First-principles data

* BaMgF4 (space group Cmc21): r²SCAN0 formation energy from the elements -4.1 eV/atom
* Ni2Pd3 (space group I4/mmm): r2SCAN meta-GGA formation energy from the elements 0.0 eV/atom
* VW₂CN₂ (space group C2, monoclinic): DFT-LDA (remark: doubtful: it includes the strain energy of another functional's geometry) formation energy from the elements -0.8 eV/atom
* RhBO3 (space group R-3c): r2SCAN meta-GGA formation energy from the elements -1.8 eV/atom
* CuAu₁₄Sb (space group Amm2, orthorhombic): r2SCAN meta-GGA formation energy from the elements 0.0 eV/atom
* Eu₂Cd₂As₃ (space group C2/m, monoclinic): r²SCAN+rVV10 formation energy from the elements -0.9 eV/atom
* dibarium titanate (space group P2₁/c, monoclinic): revPBE formation energy from the elements -2.9 eV/atom [experimental value: formation enthalpy = -2243 kJ/mol]
* CuMgS₂ (space group R3m, rhombohedral): r2SCAN meta-GGA formation energy from the elements -0.9 eV/atom
* L21 Co₂MnSn: vdW-DF3-opt2 formation energy from the elements -0.1 eV/atom [experimental value: formation enthalpy = -62.5 kJ/mol (at 298 K, by direct synthesis calorimetry)]
* YBi₁₂O₂₀ (space group I23, cubic): r2SCAN meta-GGA formation energy from the elements -1.4 eV/atom
* AgHg2AsO4 (space group Pbam): r2SCAN meta-GGA formation energy from the elements -0.8 eV/atom
* C₄H₁₂N₂S₂Zn (space group C2/c, monoclinic): r²SCAN+rVV10 formation energy from the elements -0.2 eV/atom